Calculated properties

Ge3STe2 (Cm, no. 8) was studied in r2SCAN meta-GGA, where its directional harmonic mean hole mass ⟨1/mh*⟩⁻¹ equals 0.257 m0, its modulus of rigidity (Hill average) equals 17.11 GPa, its Young's modulus (Voigt–Reuss–Hill average) equals 43.29 GPa, its VRH Poisson's ratio equals 0.265 and its speed of sound (longitudinal, polycrystalline) equals 3.153 km/s.
Within HSE06 hybrid DFT, NiPtS4 (C2/m, no. 12) is found to have a calculated bandgap of 0.00 eV.
O6TaTiV (P4_2nm, no. 102) was studied in r2SCAN+U (remark: without LO-TO splitting), where its highest Γ-point phonon frequency equals 843 cm-1.
Within DFT (PBEsol), AgBiSb2Te4 (Cmmm) (remark: doubtful) is found to have an energy difference ΔE with respect to the I4/mmm ordered configuration of -19.04 meV atom⁻¹.
The point defect Mo_Nb in Cr3Si-type Nb3Rh (sublattice concentration 1/24) was studied in r2SCAN meta-GGA, where its energy of substitution equals 0.45 eV.
Within r2SCAN meta-GGA, AlCa2Pd2 (Fdd2, no. 43) is found to have an ε2^inter(3 eV) of 5.3 and an ε2^inter(5 eV) of 4.4.
the Au2Y3(110) surface (P4/mbm, no. 127) (top layer a half layer of Y, then Y) was studied in r2SCAN meta-GGA, where its isotropic part of the surface stress tensor (positive for tension) equals 1.0 N/m.
Within HSE06 hybrid DFT, InAsS3 (Pnma) is found to have a calculated bandgap of 1.66 eV.
C5H4N2O2 (Pnma, no. 62) was studied in r2SCAN+rVV10, where its number of electrons in occupied 2p states per N atom equals 3.5 and its DOS-weighted average of E − E_VBM over occupied N 2p states equals -3.92 eV.
Li4MgP2 (R-3m, no. 166) was studied in MACE-MPA-0 (machine-learned potential), where its E_form equals -0.56 eV per atom.
Within r2SCAN meta-GGA, B2MoTa (Amm2, no. 38) is found to have a density of states at the Fermi level of 0.37 per eV per atom.
Hg on Cd's site in HgCd3Te4 (P-4m2) (site 2f at 0.5 0.5 0.25, in the growth that favours it most) was studied in r2SCAN+rVV10 with HSE06 band edges, where its formation energy with the Fermi level at midgap equals 0.02 eV.
Within r2SCAN meta-GGA, CuLaMg2S4 (Cmcm, no. 63) is found to have an average Bader charge of La of 1.89 e, an average Bader charge of Cu of 0.45 e, an average Bader charge of Mg of 1.71 e and an average Bader charge of S of -1.44 e.
Fd-3m C(100) on P-4m2 InGaP2(001) [zincblende (100)] was studied in r2SCAN+rVV10, where its work per unit area to separate the interface into two free surfaces equals 3.44 J/m² and its shortest distance across the interface equals 1.90 Å.
Within r2SCAN meta-GGA, AgBZr (P-3m1, no. 164) is found to have a number of electrons in occupied 4d states per Zr atom of 3.0, a band center ε_4d − EF of occupied Zr states of -2.53 eV, a number of electrons in occupied 4d states per Ag atom of 9.8, a band center ε_4d − EF of occupied Ag states of -4.88 eV, a number of electrons in occupied 2p states per B atom of 2.5 and a band center ε_2p − EF of occupied B states of -4.66 eV.
Within r2SCAN and HSE06, BaCu2Ge3O9·H2O (Cmcm, no. 63) is found to have a total (electronic + ionic) dielectric constant of 10.2.
BaRhIn3 (Cmmm) was studied in r2SCAN meta-GGA, where its R at λ = 450 nm equals 47 %, its R at λ = 550 nm equals 48 %, its R at λ = 633 nm equals 53 % and its R at λ = 650 nm equals 54 %.
InLaNSr2 (P4/mmm, no. 123) was studied in r2SCAN+rVV10, where its N_4d(EF) of Sr in states/(eV·Sr atom) equals 0.27, its N_5d(EF) of La in states/(eV·La atom) equals 0.21, its N_4f(EF) of La in states/(eV·La atom) equals 0.025, its N_5s(EF) of In in states/(eV·In atom) equals 0.015, its N_5p(EF) of In in states/(eV·In atom) equals 0.79 and its N_2p(EF) of N in states/(eV·N atom) equals 0.028.
Within r2SCAN+rVV10, AgCdCl4 (P2_1/c, no. 14) is found to have a conduction-band effective mass 21° off the bc-plane normal of 7.0 m0, an effective mass of electrons along the crystallographic b axis of 14 m0 and an effective electron mass at 2° to the [10−1] direction of 19 m0.
Cu2AlBSe4 (I-4) was studied in r2SCAN meta-GGA, where its E_form equals -0.46 eV per atom.
Within r2SCAN+rVV10, Ca5As4 (Cmce) is found to have an electron DOS mass mde of 4.5 m0, an effective DOS Nc (T = 300 K) of 2.4e+20 cm⁻³, an energy separation to the next conduction band of 0.00 eV, a hole mass of 0.67 m0, a valence-band density-of-states effective mass of 0.85 m0 and a hole effective density of states (Nv) at 300 K of 2e+19 cm⁻³.
the orthorhombic Cl2Pb(100) surface (slab thickness = 7.7 Å) was studied in TPSS, where its conduction band minimum below the vacuum level equals 2.94 eV.
Within rev-vdW-DF2, O4Sn3 (P2_1/c, no. 14) (+3% biaxial strain parallel to (100)) is found to have a calculated bandgap of 2.15 eV. In experiments on O4Sn3 (P21/c), the band gap is 2.46 eV (powder, nanostructure, UV-vis diffuse reflectance).
Within r2SCAN meta-GGA, AsLaS3 (P2_1/m, no. 11) (remark: elastically unstable) is found to have a stiffness coefficient c46 of 2.0 GPa.
Within r2SCAN shifted to the HSE06 gap, Li7N4Nb (P4_2/nmc, no. 137) is found to have a refractive index perpendicular to the c axis at 589 nm of 2.27 and a refractive index along the c axis at 589 nm of 2.25.
Within r2SCAN+U+rVV10, CoCs2I4 (Pnma, no. 62) is found to have a net magnetization of 0.00 μB/atom.
cubic Ho2O3 was studied in r2SCAN meta-GGA, where its rms vibrational amplitude of holmium along a single axis at T = 298 K equals 0.061 Å and its rms vibrational amplitude of oxygen along a single axis at T = 298 K equals 0.073 Å.
Within PET-OMat-S (machine-learned potential), CoAg2Cu2Al5 (Cm) is found to have a bulk modulus B0 of 99 GPa.
Within DD-r2SCANH, Cl4H2Sn2 (P2_1/c, no. 14) is found to have a calculated bandgap of 5.70 eV.
GaNOZn (Pmc2_1, no. 26) was studied in r2SCAN meta-GGA, where its rms vibrational amplitude of zinc along a single axis at T = 298 K equals 0.077 Å, its rms vibrational amplitude of gallium along a single axis at T = 298 K equals 0.067 Å, its rms vibrational amplitude of oxygen along a single axis at T = 298 K equals 0.073 Å and its rms vibrational amplitude of nitrogen along a single axis at T = 298 K equals 0.072 Å.
Within r2SCAN+rVV10, 3C-Ag(111)/tetragonal SrMoO4(112) is found to have a shortest distance across the interface of 2.31 Å and a dipole-induced potential shift at the interface of 0.394 eV.
Cs2La2CeS6 (C2/m) was studied in r2SCAN+rVV10, where its average second-order on-site IFC of Cs atoms equals 29 N/m, its average second-order on-site IFC of La atoms equals 128 N/m, its average second-order on-site IFC of Ce atoms equals 181 N/m and its average second-order on-site IFC of S atoms equals 80 N/m.